- AuCSc2Y in P4/mmm: r²SCAN unscreened plasma frequency 2.96 eV, Fermi velocity v_F (rms) 3.55 ×10⁵ m/s, interconnect figure of merit ρλ 21.5 ×10⁻¹⁶ Ω m², ω_p,min 2.01 eV, Drude plasma energy (maximum over directions) 3.33 eV, ρ_0λ along the best axis 17.5 ×10⁻¹⁶ Ω m²
- Cu4Ga2Y3 in C2/m: r²SCAN unscreened plasma frequency 3.84 eV, Fermi velocity v_F (rms) 3.94 ×10⁵ m/s, interconnect figure of merit ρλ 14.6 ×10⁻¹⁶ Ω m², ω_p,min 3.19 eV, Drude plasma energy (maximum over directions) 4.64 eV, ρ_0λ along the best axis 10.7 ×10⁻¹⁶ Ω m²
- Ho2Pt in Pnma: r²SCAN unscreened plasma frequency 2.65 eV, Fermi velocity v_F (rms) 2.73 ×10⁵ m/s, interconnect figure of merit ρλ 20.5 ×10⁻¹⁶ Ω m², ω_p,min 1.94 eV, Drude plasma energy (maximum over directions) 3.20 eV, ρ_0λ along the best axis 14.1 ×10⁻¹⁶ Ω m²
- Co2GeHf in Fm-3m: r²SCAN unscreened plasma frequency 3.23 eV, Fermi velocity v_F (rms) 5.72 ×10⁵ m/s, interconnect figure of merit ρλ 27.4 ×10⁻¹⁶ Ω m², current spin polarization 100 %
- NiPd6Sn in P4/mmm: r²SCAN unscreened plasma frequency 3.41 eV, Fermi velocity v_F (rms) 2.74 ×10⁵ m/s, interconnect figure of merit ρλ 13.9 ×10⁻¹⁶ Ω m², ω_p,min 3.40 eV, Drude plasma energy (maximum over directions) 3.42 eV, ρ_0λ along the best axis 13.3 ×10⁻¹⁶ Ω m²
- La3Pd4 in R-3: r²SCAN unscreened plasma frequency 2.48 eV, Fermi velocity v_F (rms) 3.01 ×10⁵ m/s, interconnect figure of merit ρλ 26.0 ×10⁻¹⁶ Ω m², ω_p,min 2.04 eV, Drude plasma energy (maximum over directions) 3.19 eV, ρ_0λ along the best axis 16.9 ×10⁻¹⁶ Ω m²
- InNbNiSe3 in P21/m: r²SCAN unscreened plasma frequency 0.61 eV, Fermi velocity v_F (rms) 1.78 ×10⁵ m/s, interconnect figure of merit ρλ 262 ×10⁻¹⁶ Ω m², ω_p,min 0.37 eV, Drude plasma energy (maximum over directions) 0.89 eV, ρ_0λ along the best axis 132 ×10⁻¹⁶ Ω m²
- CaNi9Si2 in I41/amd: r²SCAN unscreened plasma frequency 2.96 eV, Fermi velocity v_F (rms) 2.12 ×10⁵ m/s, interconnect figure of merit ρλ 13.3 ×10⁻¹⁶ Ω m², ω_p,min 2.84 eV, Drude plasma energy (maximum over directions) 3.17 eV, ρ_0λ along the best axis 12.0 ×10⁻¹⁶ Ω m²
- ErTi2Ga4 in I4/mmm: r²SCAN unscreened plasma frequency 2.75 eV, Fermi velocity v_F (rms) 3.15 ×10⁵ m/s, interconnect figure of merit ρλ 21.9 ×10⁻¹⁶ Ω m², ω_p,min 2.63 eV, Drude plasma energy (maximum over directions) 2.98 eV, ρ_0λ along the best axis 19.8 ×10⁻¹⁶ Ω m²
- Ag2Au2Sb in P4/mbm: r²SCAN unscreened plasma frequency 6.95 eV, Fermi velocity v_F (rms) 10.9 ×10⁵ m/s, interconnect figure of merit ρλ 11.7 ×10⁻¹⁶ Ω m², ω_p,min 6.61 eV, Drude plasma energy (maximum over directions) 7.57 eV, ρ_0λ along the best axis 9.68 ×10⁻¹⁶ Ω m²
- Au3LaSb2 in P-1: r²SCAN unscreened plasma frequency 2.03 eV, Fermi velocity v_F (rms) 5.10 ×10⁵ m/s, interconnect figure of merit ρλ 67.4 ×10⁻¹⁶ Ω m², ω_p,min 1.50 eV, Drude plasma energy (maximum over directions) 2.41 eV, ρ_0λ along the best axis 52.8 ×10⁻¹⁶ Ω m²
- Al4CuRhY2 in Amm2: r²SCAN unscreened plasma frequency 3.60 eV, Fermi velocity v_F (rms) 4.82 ×10⁵ m/s, interconnect figure of merit ρλ 19.9 ×10⁻¹⁶ Ω m², ω_p,min 2.52 eV, Drude plasma energy (maximum over directions) 4.74 eV, ρ_0λ along the best axis 11.9 ×10⁻¹⁶ Ω m²
- V14CrIr in Cmmm: r²SCAN unscreened plasma frequency 5.01 eV, Fermi velocity v_F (rms) 3.30 ×10⁵ m/s, interconnect figure of merit ρλ 7.08 ×10⁻¹⁶ Ω m², ω_p,min 4.11 eV, Drude plasma energy (maximum over directions) 6.07 eV, ρ_0λ along the best axis 4.89 ×10⁻¹⁶ Ω m²
- Pd9SbTi2 in P4/mmm: r²SCAN unscreened plasma frequency 2.41 eV, Fermi velocity v_F (rms) 2.91 ×10⁵ m/s, interconnect figure of merit ρλ 27.6 ×10⁻¹⁶ Ω m², ω_p,min 1.82 eV, Drude plasma energy (maximum over directions) 2.66 eV, ρ_0λ along the best axis 22.6 ×10⁻¹⁶ Ω m²
- C15 Mo2Zr: r²SCAN unscreened plasma frequency 5.09 eV, Fermi velocity v_F (rms) 6.00 ×10⁵ m/s, interconnect figure of merit ρλ 12.0 ×10⁻¹⁶ Ω m²
- NbV3C2 in Imma: r²SCAN unscreened plasma frequency 3.77 eV, Fermi velocity v_F (rms) 3.17 ×10⁵ m/s, interconnect figure of merit ρλ 11.5 ×10⁻¹⁶ Ω m², ω_p,min 3.63 eV, Drude plasma energy (maximum over directions) 3.87 eV, ρ_0λ along the best axis 11.0 ×10⁻¹⁶ Ω m²
- MgO6Pt2 in P-31m: r²SCAN unscreened plasma frequency 1.44 eV, Fermi velocity v_F (rms) 1.86 ×10⁵ m/s, interconnect figure of merit ρλ 45.6 ×10⁻¹⁶ Ω m², ω_p,min 1.19 eV, Drude plasma energy (maximum over directions) 1.83 eV, ρ_0λ along the best axis 28.4 ×10⁻¹⁶ Ω m²
- Ca2MgRh2 in P4/mbm: r²SCAN unscreened plasma frequency 3.14 eV, Fermi velocity v_F (rms) 5.08 ×10⁵ m/s, interconnect figure of merit ρλ 26.5 ×10⁻¹⁶ Ω m², ω_p,min 3.11 eV, Drude plasma energy (maximum over directions) 3.21 eV, ρ_0λ along the best axis 25.5 ×10⁻¹⁶ Ω m²
- BaCaGa in P4/nmm: r²SCAN unscreened plasma frequency 1.86 eV, Fermi velocity v_F (rms) 2.09 ×10⁵ m/s, interconnect figure of merit ρλ 33.1 ×10⁻¹⁶ Ω m², ω_p,min 1.59 eV, Drude plasma energy (maximum over directions) 1.98 eV, ρ_0λ along the best axis 30.3 ×10⁻¹⁶ Ω m²
- LuNi2B2C in I4/mmm: r²SCAN unscreened plasma frequency 4.77 eV, Fermi velocity v_F (rms) 4.03 ×10⁵ m/s, interconnect figure of merit ρλ 9.82 ×10⁻¹⁶ Ω m², ω_p,min 4.57 eV, Drude plasma energy (maximum over directions) 4.87 eV, ρ_0λ along the best axis 9.62 ×10⁻¹⁶ Ω m² [measured: plasma energy 4 eV (quoted from Bommeli et al. 1997)]
- AuNi2Zn4 in I4/mmm: r²SCAN unscreened plasma frequency 5.61 eV, Fermi velocity v_F (rms) 6.92 ×10⁵ m/s, interconnect figure of merit ρλ 11.5 ×10⁻¹⁶ Ω m², ω_p,min 4.18 eV, Drude plasma energy (maximum over directions) 6.20 eV, ρ_0λ along the best axis 9.69 ×10⁻¹⁶ Ω m²
- Rh2Zr in Pnma: r²SCAN unscreened plasma frequency 2.42 eV, Fermi velocity v_F (rms) 2.54 ×10⁵ m/s, interconnect figure of merit ρλ 24.1 ×10⁻¹⁶ Ω m², ω_p,min 2.11 eV, Drude plasma energy (maximum over directions) 2.76 eV, ρ_0λ along the best axis 19.8 ×10⁻¹⁶ Ω m²
- Bi2Pd5Sr in Immm: r²SCAN unscreened plasma frequency 3.75 eV, Fermi velocity v_F (rms) 5.09 ×10⁵ m/s, interconnect figure of merit ρλ 18.9 ×10⁻¹⁶ Ω m², ω_p,min 3.54 eV, Drude plasma energy (maximum over directions) 3.92 eV, ρ_0λ along the best axis 16.1 ×10⁻¹⁶ Ω m²
- CuPt4Sb3Sr2 in P-4m2: r²SCAN unscreened plasma frequency 4.18 eV, Fermi velocity v_F (rms) 6.23 ×10⁵ m/s, interconnect figure of merit ρλ 18.1 ×10⁻¹⁶ Ω m², ω_p,min 3.09 eV, Drude plasma energy (maximum over directions) 4.63 eV, ρ_0λ along the best axis 14.6 ×10⁻¹⁶ Ω m²